{"compound": "TbBiTe3", "space_group": "R-3m", "method": "r²SCAN+rVV10", "enthalpy of formation [eV/atom]": -0.94}
{"compound": "tetragonal Sr₂HfRuO₆ (strontium hafnium ruthenium oxide)", "space_group": "I4/m, tetragonal", "method": "SevenNet-0 (machine-learned potential)", "min. optical phonon freq. at Γ (imag. as negative) [cm-1]": -57.68}
{"compound": "hexagonal close-packed zirconium", "system": "(0001) in-plane biaxial strain of +2%", "method": "DFT-PBEsol", "a [angstrom]": 3.245, "lattice constant c [angstrom]": 5.038, "density [g cm⁻³]": 6.594, "mean nearest-neighbour distance [angstrom]": 3.139, "shortest bond length from Zr to its first coordination sphere [angstrom]": 3.139, "distance from Zr to its farthest first-shell neighbor [angstrom]": 3.245, "measured": "unstrained Zr (P63/mmc): density 6490 kg/m³ (343 K); unstrained Zr (α, hP2, P63/mmc): a = 3.231 Å"}
{"compound": "NbSeTe", "system": "nanosheet, bilayer, 180° twist, Se above a hollow site", "method": "PBE+D3(BJ)", "DOS within ~0.2 eV of E_F [states/eV per atom]": 0.970, "bilayer binding energy [J/m²]": 0.659}
{"compound": "orthorhombic Fe₃O₂F₅", "space_group": "C222₁, orthorhombic", "method": "r²SCAN+U", "maximum magnetic moment on an individual atom [μ_B]": 4.05, "min(E_non-FM) − E_FM [meV per magnetic atom]": -166.2}
{"compound": "trigonal MgFe(OH)₄", "space_group": "P-3m1, trigonal", "method": "r²SCAN+rVV10", "maximum magnetic moment on an individual atom [μ_B]": 3.48, "μ_0M [T]": 0.59}
{"compound": "orthorhombic Mg₆SbP₂", "space_group": "Immm, orthorhombic", "method": "r²SCAN, for the best-conducting or the mean polarisation", "remark": "above a zero of ε1 at 2.91 eV that is too damped to count", "lowest plasmon resonance energy (max-conductivity or avg. polarization) [eV]": 13.86}
{"compound": "ZnSb2O6", "space_group": "P42/mnm", "method": "r²SCAN+rVV10", "maximum Brillouin figure of merit n⁷p²/(ρv) [10⁻⁹ m² s/kg]": 209.1, "dn_avg/dP [10⁻³ per GPa]": -4.25, "max. stress optical coefficient (SOC) [per TPa]": 7.3, "maximum acousto-optic figure of merit M_2 for longitudinal waves [10⁻¹⁵ s³/kg]": 3.41}
{"compound": "trigonal Ga₂TeSe", "space_group": "P-3m1, trigonal", "system": "nanosheet, thickness of 2 layers", "method": "PET-OMAD-S+D3(BJ) (machine-learned potential)", "cleavage energy E_cl [J/m²]": 0.44}
{"compound": "cubic In₃GaSb₄ (indium gallium antimonide)", "space_group": "P-43m, cubic", "method": "PET-OMAD-S (machine-learned potential)", "enthalpy of formation [eV/atom]": -0.08}
{"compound": "orthorhombic BiI₂Br", "space_group": "Pnma, orthorhombic", "method": "DFT-HSE06", "calculated bandgap energy [eV]": 2.46}
{"compound": "tetragonal LaAgOTe", "space_group": "P4/nmm, tetragonal", "method": "r²SCAN+rVV10", "density [g cm⁻³]": 7.38, "decomposition energy ΔE_d (compound minus competing phases) [meV per atom]": -14, "E_coh per atom [eV/atom]": 5.32}
{"compound": "tetragonal Ba₂ZrS₄ (barium zirconium sulfide)", "space_group": "I4/mmm, tetragonal", "method": "r²SCAN+rVV10", "density [g cm⁻³]": 4.23, "decomposition energy ΔE_d (compound minus competing phases) [meV per atom]": -2, "E_coh per atom [eV/atom]": 5.50}
{"compound": "Li2FeH6", "space_group": "Imm2", "method": "DFT-r2SCAN", "net magnetic moment μ [μ_B/atom]": 0.00}
{"compound": "orthorhombic antimony(III) oxide fluoride", "space_group": "P2₁2₁2₁, orthorhombic", "method": "DFT-HSE06", "calculated minimum direct band gap [eV]": 4.92}
{"compound": "cubic KEuW₂O₆ (potassium europium tungsten oxide)", "space_group": "Fm-3m, cubic", "method": "DFT-r2SCAN", "volume [Å^3/atom]": 12.3}
{"compound": "cubic Y₁₃Ni₆ intermetallic", "space_group": "Im-3, cubic", "method": "DFT-r2SCAN", "volume [Å^3/atom]": 25.6}
{"compound": "Sr(OCN)2", "space_group": "Fdd2", "method": "DFT-r2SCAN", "density [g cm⁻³]": 2.81, "decomposition energy ΔE_d (compound minus competing phases) [meV per atom]": 108, "E_coh per atom [eV/atom]": 5.87}
{"compound": "orthorhombic SrMgSiSe₄", "space_group": "Ama2, orthorhombic", "method": "DFT-PBE", "calculated bandgap energy [eV]": 2.43}
{"compound": "fcc metallic silver", "system": "+3% shear, axes [110] and [001]", "method": "AM05", "remark": "doubtful", "energy difference ΔE with respect to the unstrained lattice [meV per atom]": 1.803}
{"compound": "cubic nickelous oxide", "method": "DFT-HSE06", "volume [Å^3/atom]": 9.1, "measured": "volume 9.11 Å³/atom (diffraction)"}
{"compound": "rhombohedral zinc germanium dinitride", "space_group": "R-3m, rhombohedral", "system": "(0001) in-plane biaxial strain of +0.5%", "method": "PBEsol on HSE06 bands + SOC", "300 K electron mobility averaged over x, y and z [cm² V⁻¹ s⁻¹]": 205.8, "average in-plane electron mobility at room temperature (strain plane) [cm² V⁻¹ s⁻¹]": 221.4, "out-of-plane electron mobility at room temperature under in-plane strain [cm² V⁻¹ s⁻¹]": 174.8, "directionally averaged hole mobility at room temperature [cm² V⁻¹ s⁻¹]": 63.87, "mean mobility of holes parallel to the strained plane at room temperature [cm² V⁻¹ s⁻¹]": 51.42, "hole mobility perpendicular to the strained plane at room temperature [cm² V⁻¹ s⁻¹]": 88.78, "measured": "ZnGeN2 (phase not stated): electron mobility 17 cm²/(V s) (highest obtained, unintentionally n-type, defective film on sapphire)"}
{"compound": "orthorhombic ZrHf₃Si₄ (zirconium hafnium silicide)", "space_group": "Pmmm, orthorhombic", "method": "DFT-PBEsol", "volume [Å^3/atom]": 17.1}
{"compound": "tetragonal LiCuFe₂Se₄ (lithium copper iron selenide)", "space_group": "I-4, tetragonal", "method": "r²SCAN+rVV10", "volume [Å^3/atom]": 21.6}